[r2SCAN+U] Na₂PbNpCl₈ (sodium lead neptunium chloride) in P2/m, monoclinic: closest Np–Cl contact distance = 2.61 Å, closest Na–Cl contact distance = 2.70 Å, closest Pb–Cl contact distance = 2.77 Å
[AM05] MgZn4Se4Te in Cm, neutral Se vacancy (site 4 of 4), 30-atom cell, from the pure elements (remark: doubtful: it includes the strain energy of another functional's geometry): defect formation energy = 3.61 eV
[DFT-r2SCAN] delafossite CuEuO₂, Mössbauer signal from 151Eu nuclei: Eu isomer shift relative to EuF₃ = 0.0 mm/s
[HSE06+SOC] orthorhombic B₁₂C₂Mg, conduction-band electrons: absolute Seebeck coefficient S(T = 300 K) at doping level N = 1e+18 cm⁻³ = -513 uV/K, absolute Seebeck coefficient S(T = 300 K) at doping level N = 1e+19 cm⁻³ = -321 uV/K, absolute Seebeck coefficient S(T = 300 K) at doping level N = 1e+20 cm⁻³ = -166 uV/K, absolute Seebeck coefficient S(T = 300 K) at doping level N = 1e+21 cm⁻³ = -45 uV/K
[r2SCAN+U] BaLi₂MnO₈V₂ in P3̄, trigonal: principal component of the electric field gradient at the lithium site = 0.063 ×10²¹ V/m², lithium electric field gradient (EFG) asymmetry parameter = 0.00, size of the Li NMR quadrupolar coupling C_Q = 0.061 MHz, highest-frequency Li NQR line = 0.030 MHz, principal component of the electric field gradient at the barium site = -8.21 ×10²¹ V/m², barium electric field gradient (EFG) asymmetry parameter = 0.00
[r2SCAN+U] orthorhombic GdMnO₃: V/N = 11.7 Å³ per atom [experimental value: volume = 11.59 Å³/atom (diffraction)]
[r2SCAN+rVV10 with HSE06 band edges] B1 PbSe, selenium on the lead site, growth conditions giving the lowest defect formation energy (remark: further charges may be stable): E_f(q = +2, E_F = E_VBM) = 1.14 eV, E_f(q = +1, E_F = E_VBM) = 1.15 eV, E_f(q = 0, E_F = E_VBM) = 1.11 eV, E_f(q = -2, E_F = E_VBM) = 1.34 eV
[r2SCAN+rVV10] Na3Ba3Sb2As in P-62m: hole effective mass in the ab plane = 0.99 m_0, c-axis hole effective mass = 0.16 m_0
[r2SCAN+rVV10] CaAsSe3 in P1: E above hull = 107 meV per atom, crystal binding energy relative to isolated atoms = 3.57 eV per atom, D_calc = 4.44 g/cm3
[r2SCAN+D3(BJ)] Mg₂C₃ (magnesium carbide) in C2/m, monoclinic, (100) slab, film thickness 4.7 Å: surface ionization energy = 4.39 eV
[r2SCANh] Al₂GeS in I4̄2d, tetragonal: V/N = 21.8 Å³ per atom
[DFT-r2SCAN] intermetallic YSc₂MgRh₄ in R3̄m, rhombohedral: unscreened Drude plasma frequency ħω_p = 4.85 eV, lowest of the three principal unscreened plasma energies = 4.78 eV, lowest bulk plasmon energy = 11.40 eV, −ε_1/ε_2 at 633 nm = 0.51, absorptance averaged over the solar spectrum in the opaque limit = 40 %, visible light transmittance of a 10 nm film = 40 %
[DFT-r2SCAN] intermetallic PdAuBi in I4mm, tetragonal: worst-axis ρ_0λ = 12.3 ×10⁻¹⁶ Ω m²
[DFT-r2SCAN] ScNi2Si2 in P4/nmm: principal component of the electric field gradient at the scandium site = 1.81 ×10²¹ V/m², scandium electric field gradient (EFG) asymmetry parameter = 0.00, size of the Sc NMR quadrupolar coupling C_Q = 9.63 MHz, highest-frequency Sc NQR line = 2.06 MHz
[HSE06+D3(BJ)] ZrPtS3Se in Cm: V/N = 20.1 Å³ per atom
[r2SCAN+rVV10] amorphous Al49La34Ba17 oxide (remark: a learned potential made the glass): material density = 4.798 g/cm3, Young modulus = 79.610 GPa, average cation CN = 5.533, bond length (mean) = 2.294 Å, energy of formation ΔE_f = -3.415 eV per atom
[r2SCAN+rVV10] K₂Pd₃Se₄ (potassium palladium selenide) in Fddd, orthorhombic: vibrational free energy at 50 K = 24 meV per atom, vibrational free energy at 100 K = 18 meV per atom, vibrational free energy at 200 K = -7 meV per atom, vibrational free energy at 298 K = -43 meV per atom, vibrational free energy at 600 K = -198 meV per atom, vibrational free energy at 1000 K = -463 meV per atom
[DFT-r2SCAN] PuZrB₄ (plutonium zirconium boride) in P6/mmm, hexagonal: V/N = 11.1 Å³ per atom
[DFT-r2SCAN] intermetallic Ca₃Ag₃Ga₈ in Immm, orthorhombic, neutral vacancy on the gallium sublattice: net moment change per monovacancy (ΔM_vac) = 0.00 μB
[DFT-r2SCAN] intermetallic Ti₅Zn₂ in C2/m, monoclinic: D_calc = 5.466 g/cm3, average nearest-neighbor distance = 2.760 Å, a-axis lattice constant = 9.347 Å, lattice parameter b = 3.801 Å, c-axis lattice parameter = 6.375 Å, lattice angle β of the conventional cell = 96.94 °
[r2SCAN+D3(BJ)] AlNb₄O₁₆Sb₃ in P1, triclinic: mean clamped-ion dielectric constant = 4.820, directionally averaged long-wavelength refractive index = 2.195
[DFT-r2SCAN] RhHg2 in P4/mmm (remark: metallic, and in good metals electrons carry most of the heat): bulk/shear modulus ratio = 2.42, longitudinal wave velocity = 3.53 km/s, shear sound velocity = 1.82 km/s, average elastic wave velocity v_m = 2.04 km/s, T_Debye = 219 K, amorphous limit of the lattice thermal conductivity = 0.52 W/m·K
[SCC-DFTB+LJ (tight binding)] C22H12S4 in P-1, at 2 GPa (remark: doubtful): electron effective mass = 3.19 m_0
[DFT-r2SCAN] ordered Ga₀.₂₅In₀.₇₅P₀.₇₅As₀.₂₅ in Pm, monoclinic: a-axis lattice constant = 7.160 Å, lattice parameter b = 4.124 Å, c-axis lattice parameter = 7.176 Å, D_calc = 4.839 g/cm3, average nearest-neighbor distance = 2.476 Å, mean P–neighbor distance (4 nearest neighbors) = 2.520 Å
[HSEsol] celestine (SrSO4) in Pnma: calculated energy band gap = 8.15 eV
[AM05] O₇S₂Zn in P1̄, triclinic (remark: doubtful: it includes the strain energy of another functional's geometry): E_f = -1.24 eV per atom
[r2SCAN+SOC] trirutile-type F₆Li₂Ti, hole-type charge carriers: absolute Seebeck coefficient S(T = 300 K) at doping level N = 1e+18 cm⁻³ = 661 uV/K, absolute Seebeck coefficient S(T = 300 K) at doping level N = 1e+19 cm⁻³ = 462 uV/K, absolute Seebeck coefficient S(T = 300 K) at doping level N = 1e+20 cm⁻³ = 267 uV/K, absolute Seebeck coefficient S(T = 300 K) at doping level N = 1e+21 cm⁻³ = 99 uV/K
[HSE06+SOC] GaAs0.9375P0.0625/Al0.125Ga0.875As on GaAs0.9375P0.0625(001): conduction band offset of Al₀.₁₂₅Ga₀.₈₇₅As with respect to GaAs₀.₉₃₇₅P₀.₀₆₂₅ = 0.042 eV, valence band offset of GaAs₀.₉₃₇₅P₀.₀₆₂₅ with respect to Al₀.₁₂₅Ga₀.₈₇₅As = 0.028 eV, calculated band gap E_g of GaAs₀.₉₃₇₅P₀.₀₆₂₅ = 1.385 eV, calculated band gap E_g of Al₀.₁₂₅Ga₀.₈₇₅As = 1.455 eV
[r2SCAN+rVV10] Cd₃In₂Br₈ (cadmium indium bromide) in C2/m, monoclinic: hole effective mass m_h* at 2° from [100] = 0.65 m_0, hole effective mass along the b axis = 1.9 m_0, hole eff. mass (2° from ab-plane normal) = 2.8 m_0
[DFT-r2SCAN] intermetallic BaPdZn₂Ga in Imm2, orthorhombic: elastic stiffness constant C44 = 16.3 GPa, elastic stiffness constant C55 = 17.7 GPa, elastic stiffness constant C66 = 8.7 GPa
[r2SCAN+rVV10] Pnma Cr3C(001) on I4/mmm BaO2(110): closest atomic contact across the interface = 1.89 Å, interfacial dipole energy = 3.95 eV
[r2SCAN+U] CuMn2(PO4)3 in P-1: E_f = -2.09 eV per atom